Calculated properties

yttrium indate (YInO3) (Pnma), at a pressure of 1.5 GPa
functional: HISS+SOC
calculated smallest direct gap: 5.414 eV

RbNaAlF6 (P312)
functional: r2SCAN
magnetisation: 0.075 T
spin polarisation at Fermi level: -100 %

CdB12H12 (Cc)
functional: HSE06
calculated least direct gap: 4.76 eV
calculated band gap with spin-orbit coupling: 4.62 eV

MgHgSe2 (P3m1)
functional: r²SCAN+rVV10
bulk modulus: 51 GPa

AuS2Cl2 (P-1)
functional: r²SCAN+rVV10
hole mass (at 14° from [011]): 0.33 m_e
hole mass (at 22° from [1−11]): 2.9 m_e
hole mass (at 12° from the normal to the bc plane): 4.3 m_e

C4H14Cl2N2O (C2/c)
functional: r²SCAN+rVV10
volume: 8.6 Å³/atom
observed: volume 9.08 Å³/atom (297 K, diffraction)

NiCu2 (C2/m)
functional: r2SCAN
log moment slope with log volume: 3.38
hydrostatic bulk modulus: 181 GPa

Sr3CoON2 (P4/mmm), temperature: 600 K
functional: r2SCAN
lattice thermal conductivity (a): 2.5 W/(m K)
lattice thermal conductivity (b): 2.5 W/(m K)
lattice thermal conductivity (c): 3.0 W/(m K)

Y6WBi2 (P-62m)
functional: r²SCAN+rVV10
resistivity times mean free path along worst axis: 42.5 ×10⁻¹⁶ Ω m²
spin polarisation of current: -10 %

Na2UTeO7 (Ama2)
functional: Boltzmann equation in r²SCAN
share of the lattice thermal conductivity that is tunnelling between modes at 300 K by the Boltzmann equation in r2SCAN: 28.51 %
ratio of the best direction's lattice thermal conductivity to the worst's at 300 K by the Boltzmann equation in r2SCAN: 1.71
lattice thermal conductivity in its worst direction at 300 K by the Boltzmann equation in r2SCAN: 1.04 W/(m K)
mean width of the phonons, as a share of their frequency, at 300 K by the Boltzmann equation in r2SCAN: 6.10 %
mean lattice thermal conductivity at 300 K by the Boltzmann equation in r2SCAN: 1.46 W/(m K)

P213 PtAl(110) on R-3 Ba2BiSbO6(11-20)
functional: r²SCAN+rVV10 with HSE06 band edges
remark: this method failed a lab check: a barrier's change between two metals on one substrate
electron barrier: 0.970 eV
hole barrier: 1.73 eV

(110) Heusler Ni2TiAl surface, nonmagnetic calculation
functional: r2SCAN
surface energy: 1.98 J/m2

dicopper antimonide (Cu2Sb) (C2/m)
functional: r²SCAN+rVV10
width of hyperbolic range: 0.00 eV
mean interband ε2 from 800 to 2500 nm: 45

Ca11Mn2N10 (Cm)
functional: r2SCAN
remark: Some of its fitted couplings may be false, so none of these values can be relied on
Curie Weiss temperature: 5.4 K

Tl2BaCaI6 (R3)
functional: r²SCAN+rVV10
energy above hull: 73 meV/atom
cohesive energy: 3.19 eV/atom
density: 4.81 g/cm³
formation energy with spin-orbit coupling: -1.359 eV/atom

Ge3TeSe2 (P3m1), conduction-band electrons
functional: r²SCAN with spin–orbit coupling
remark: The undoped crystal's own electrons and holes change the coefficient by 10 μV/K or more up to 10¹⁸ per cm³ at 600 K and up to 10¹⁹ at 900 K, and the second set's often at heavier doping and lower temperature too. Those values hang on the gap, and on giving electrons and holes the same relaxation time. r2SCAN usually makes a gap too narrow. HSE06 gives these bands a gap of 0.55 eV
highest power factor over relaxation time (with a coefficient of at least 100 microvolt per K, 300 K): 9.9 ×10¹⁰ W/(m K² s)

CuAu8In2 (C2/m)
functional: r2SCAN
field gradient Vzz (Cu): -1.38 ×10²¹ V/m²
field gradient's asymmetry (Cu): 0.10
quadrupole coupling size (Cu): 7.34 MHz
highest NQR line (Cu): 3.68 MHz
field gradient Vzz (In): -3.94 ×10²¹ V/m²
field gradient's asymmetry (In): 0.85

LaCuGa2Al (I-4m2)
functional: PET-OMat-S (machine-learned potential)
remark: without LO-TO splitting
highest zone-center phonon: 282 cm-1

CaPuI6 (R-3)
functional: r²SCAN+rVV10
effective density of valence states at 300 K: 1e+20 per cm³
distance to the next valence band of its spin: 0.02 eV
distance to the valence top of the other spin: 0.18 eV

FeAl2VO6 (R3)
functional: r²SCAN+U
formation energy: -2.72 eV/atom

(0001) InGeTe3 surface (P-31m)
functional: r²SCAN+rVV10
surface energy: 0.14 J/m2

Pu2Os3Si (R-3m)
functional: r2SCAN
volume: 17.4 Å³/atom

Ge4Se3S (P-1), conduction-band electrons
functional: r²SCAN with spin–orbit coupling
remark: The undoped crystal's own electrons and holes change the coefficient by 10 μV/K or more up to 10¹⁸ per cm³ at 900 K, and the second set's often at heavier doping and lower temperature too. Those values hang on the gap, and on giving electrons and holes the same relaxation time. r2SCAN usually makes a gap too narrow. HSE06 gives these bands a gap of 1.43 eV
Seebeck coefficient at 600 K (doping 1e+18 per cm³): -616 μV/K
Seebeck coefficient at 600 K (doping 1e+19 per cm³): -420 μV/K
Seebeck coefficient at 600 K (doping 1e+20 per cm³): -239 μV/K
Seebeck coefficient at 600 K (doping 1e+21 per cm³): -84 μV/K

Ba(VO)2(HSeO3)2(SeO3)2 (P21/c)
functional: r²SCAN+U
other spins edge below the valence band top: 1.47 eV
other spins edge above the conduction band bottom: 0.65 eV

ScRu2Al (Imm2)
functional: r2SCAN
resistivity times mean free path along worst axis: 25.0 ×10⁻¹⁶ Ω m²

Fe2PdSb6 (P21/c), double counting: fixed, bands: r2scan, kelvin: 600
functional: r²SCAN+DMFT at 600 K with a fixed double counting
magnetic ions' share of the states at the poorer edge of the gap by DMFT, taken as 0 if there is no gap or a wide band sets it: 0.00 %

ScAsS3Se (P1)
functional: r2SCAN
hole mass (harmonic mean over directions): 1.709 m_e

Sb2S3(100) (Pnma)/InGaAs2(001) (P-4m2) [zincblende (100)] stack
functional: r²SCAN+rVV10 with HSE06 band edges
valence offset (film less substrate): -1.60 eV
conduction offset (film less substrate): -0.378 eV

In2TeSe (P4mm)
functional: r²SCAN+rVV10
shear modulus: 14.7 GPa
Young's modulus: 39.6 GPa
Poisson ratio: 0.34
density: 6.58 g/cm³
hydrostatic bulk modulus: 35.7 GPa
universal anisotropy index: 1.6

Sc3Mo (Immm)
functional: r2SCAN
volume: 20.8 Å³/atom

gurimite (barium orthovanadate), hydrogen interstitial defect, at the allowed chemical potentials that minimize its formation energy
functional: r²SCAN with HSE06 band edges
remark: further charges may be stable
formation energy with Fermi level in mid gap: 0.47 eV

Y6SnP2Se3 (C2/m)
functional: r2SCAN
formation energy: -1.83 eV/atom